Within PBE, LaZnGa (P63mc) is found to have an atomic volume of 23.4 Å3/atom.
Ni2SnS2 (Pbcn) was studied in r2SCAN, where its atomic volume equals 15.7 Å3/atom.
Rb3CoCl5 (#17) was studied in r²SCAN+U+rVV10, where its atomic volume equals 28.2 Å3/atom.
CaGe (Pnma) was studied in r2SCAN, where its atomic volume equals 24.6 Å3/atom.
Within r2SCAN, Na2OsO4 (Cmmm) is found to have an atomic volume of 14.3 Å3/atom.
CsCl-type TiCo was studied in r2SCAN, where its atomic volume equals 13.3 Å3/atom.
BaTl2Sb (#123) was studied in PBEsol, where its atomic volume equals 31.3 Å3/atom.
Within r2SCAN, MoGeSi (#129) is found to have an atomic volume of 15.0 Å3/atom.
As measured, MgAuSn (F-43m) has a volume of 21.95 Å³/atom (diffraction). Within PET-OMAD-S (machine-learned potential), half-Heusler MgAuSn (F-43m) is found to have an atomic volume of 22.0 Å3/atom.
Measurements on Sr3PbO (Pm-3m) find a volume of 27.32 Å³/atom (diffraction). Within r2SCAN, antiperovskite Sr3PbO (Pm-3m) is found to have an atomic volume of 27.6 Å3/atom.
Within r²SCAN+U, MnNbSbO6 (#113) is found to have an atomic volume of 11.8 Å3/atom.
When Ti (P63/mmc) at ambient pressure is measured, the volume is 17.66 Å³/atom (diffraction). hexagonal close-packed Ti (under 9 GPa pressure) was studied in GFN1-xTB (tight binding), where its atomic volume equals 17.3 Å3/atom.